Computed values

## CuAu-ordered Ga0.5Al0.5As, +1.2% (110) biaxial strain
GFN1-xTB (tight binding) results
volume: 23.0 Å³/atom

## Cu
PBE results
volume: 11.9 Å³/atom
experiment: volume = 11.81 Å³/atom (diffraction)